CdSe (space group Pmmn) by PBEsol → volume per atom 30.8 Å^3/atom [experiment: CdSe (P63mc): volume 28.05 Å³/atom (diffraction)]
SnBi4S7 (space group Cm) by PBEsol → volume per atom 25.1 Å^3/atom
HfNiPtPd (space group Pmmm) by r2SCAN → volume per atom 14.9 Å^3/atom
AgAlSeS (space group I212121) by r2SCAN+rVV10 → volume per atom 22.5 Å^3/atom
LaCoAl (space group Pnma) by r2SCAN → volume per atom 19.3 Å^3/atom
Zr5PbB8Bi (space group P3m1) by r2SCAN+rVV10 → volume per atom 13.6 Å^3/atom
Au3InBi2 (space group I4/mmm) by optB88-vdW → volume per atom 26.2 Å^3/atom
KCo2Se2 (space group I4/mmm) by PBEsol → volume per atom 18.8 Å^3/atom
Ti9W4Co (space group P63/mmc) by r2SCAN → volume per atom 16.9 Å^3/atom
Ca2Y6BiSe7 (space group Fm-3m) by r2SCAN → volume per atom 25.3 Å^3/atom
Mg2Ga2Al3 (space group Cmmm) by r2SCAN → volume per atom 17.6 Å^3/atom
Sr3VBiO8 (space group R3m) by HSE06 → volume per atom 15.6 Å^3/atom
ErBi2O4Br (space group P4/mmm) by r2SCAN → volume per atom 17.2 Å^3/atom [experiment: volume 17.02 Å³/atom (diffraction)]
YGe3 (space group Cmcm) by CHGNet 0.3.0 (machine-learned potential) → volume per atom 21.2 Å^3/atom
Mn2Sc2S5 (space group Cm) by r2SCAN+rVV10 → volume per atom 19.9 Å^3/atom
Cs2TlLaF6 (space group P21/c) by r2SCAN → volume per atom 23.9 Å^3/atom
Y3Pd12Bi (space group P4/mmm) by r2SCAN → volume per atom 17.2 Å^3/atom
Zr3Pd4Cu2 (space group C2/m) by r2SCAN → volume per atom 16.6 Å^3/atom
Mg4Pd2CuAu (space group R-3m) by r2SCAN → volume per atom 16.0 Å^3/atom
CaRh2IrC (space group P4/mmm) by r2SCAN → volume per atom 14.2 Å^3/atom
RhNiMg2 (space group P4/mmm) by PBEsol → volume per atom 14.1 Å^3/atom
CsK2At3 (space group P-3m1) by HSE06 → volume per atom 53.7 Å^3/atom
Y6Cu2Al (space group Immm) by r2SCAN → volume per atom 26.1 Å^3/atom
Cr2SeSCl2 (space group Pmm2) by r2SCAN+rVV10 → volume per atom 20.6 Å^3/atom
HgNO3I (space group Pnma) by r2SCAN+D3(BJ) → volume per atom 20.3 Å^3/atom
FeCo2Pt4Ni (space group P2/m), -0.5% biaxial strain in the (100) plane by PBEsol → volume per atom 13.0 Å^3/atom
UIr (space group P21/c) by PBEsol → volume per atom 19.5 Å^3/atom [experiment: UIr (P21): volume 20.57 Å³/atom (diffraction)]
C10H9BrClNO2 (space group P21), at 8 GPa by r2SCAN+D3(BJ) → volume per atom 8.3 Å^3/atom [experiment: C10H9BrClNO2 (P21) at ambient pressure: volume 10.69 Å³/atom (110 K, diffraction)]
P-Cu2WS4 by r2SCAN+rVV10 → volume per atom 21.5 Å^3/atom
ZnCd2HgSe4 (space group Cm) by GAM → volume per atom 30.1 Å^3/atom
TaNi3Pt4 (space group I4/mmm) by r2SCAN → volume per atom 13.8 Å^3/atom
Rb2KGaSb2 (space group Ibam) by r2SCAN+rVV10 → volume per atom 38.4 Å^3/atom